Simulation summary

[r2SCAN] N2RuV (P-6m2): density of states N(E) averaged over approximately E_F ± 0.2 eV = 0.718 states/eV per atom, mean Fermi velocity ⟨v_F⟩ = 3.263 10⁵ m/s, Drude plasma energy ħω_p averaged over directions = 5.073 eV, ω_p (basal plane) = 4.874 eV, ħω_p,c = 5.451 eV, direction-averaged ρλ = 7.239 10⁻¹⁶ Ω m²
[PBE] AlN3Sc2 (Immm), (0 0 1) surface plane, 9.2 Å slab: conduction band minimum below the vacuum level = 2.4 eV
[PBEsol] InGaN2 (R3m): enthalpy of formation = -0.2 eV/atom
[r²SCAN+rVV10] ordered ReSe1.5S0.5 (P-1): density = 8.70 g/cm^3, decomposition energy ΔE_d (compound minus competing phases) = 25 meV per atom, E_coh per atom = 5.03 eV/atom
[LDA] YZrCl2 (R3m), sheet, 2 layers: cleavage energy E_cl = 0.2 J m⁻²
[r²SCAN+rVV10] BiCuSr (P6_3/mmc), (10-12) surface plane: work function = 3.5 eV
[LDA] CMoN2Ti2 (P3m1): density of states N(E) averaged over approximately E_F ± 0.2 eV = 0.466 states/eV per atom
[PBEsol] B1 CHf, uniaxial [001] strain of -1.5%: cell volume per atom = 12 Å3/atom
[r²SCAN+rVV10] AsBr3CaGe (P3m1): enthalpy of formation = -1.3 eV/atom
[r2SCAN] HfPd6Tl (P-6m2): enthalpy of formation = -0.5 eV/atom
[GW (G₀W₀@r²SCAN)] CaN2Si (I-42d): calculated bandgap energy = 6.2 eV; vs observed: CaN2Si (orthorhombic, Pbca): optical gap = 4.16 eV (powder, diffuse reflection spectrum)
[LDA] C2TiV (P4/mmm): cell volume per atom = 9 Å3/atom
[r²SCAN+rVV10] RbSb (C2/m): maximum local magnetic moment = 0.11 μ_B, net magnetization = 0.03 T, unsigned degree of spin polarisation at E_F = 45 %, energy change from FM to the most stable non-FM ordering = 12 meV per magnetic atom
[r²SCAN+U] Li2Mn2O5 (C2): enthalpy of formation = -2.0 eV/atom
[r²SCAN+rVV10] PbRbTe3Tl3 (C2/m): density = 7.91 g/cm^3, decomposition energy ΔE_d (compound minus competing phases) = -3 meV per atom, E_coh per atom = 2.87 eV/atom
[HSE06@PBE] C2O6Sn (C2): calculated bandgap energy = 4.6 eV
[PBE] ordered Sn0.75Si0.25O2 (Immm): cell volume per atom = 11 Å3/atom
[PBEsol] wurtzite BN: cell volume per atom = 6 Å3/atom; vs observed: BN (F-43m): volume = 5.91 Å³/atom (diffraction)
[PBE] Bi2Ca3 (P-3m1) (remark: doubtful: it relaxed to a cell whose proportions differ from the given one's by over 8%): cell volume per atom = 36 Å3/atom
[r2SCAN] kesterite-type Ag2GeS4Zn (remark: without LO-TO splitting): highest Γ-point phonon frequency = 373 cm-1
[LDA] NbRu2Al (P4/mmm): enthalpy of formation = -0.6 eV/atom
[r²SCAN+rVV10] LiRh (Pnma): density = 6.75 g/cm^3, E_coh per atom = 3.74 eV/atom, density of states at the Fermi level = 0.625 per eV per atom
[HSE06] CaPb3Br8 (Pm-3m): calculated minimum direct band gap = 3.69 eV
[r²SCAN+rVV10] Ba2Bi2Cd (Ibam): density = 6.80 g/cm^3, E_coh per atom = 3.12 eV/atom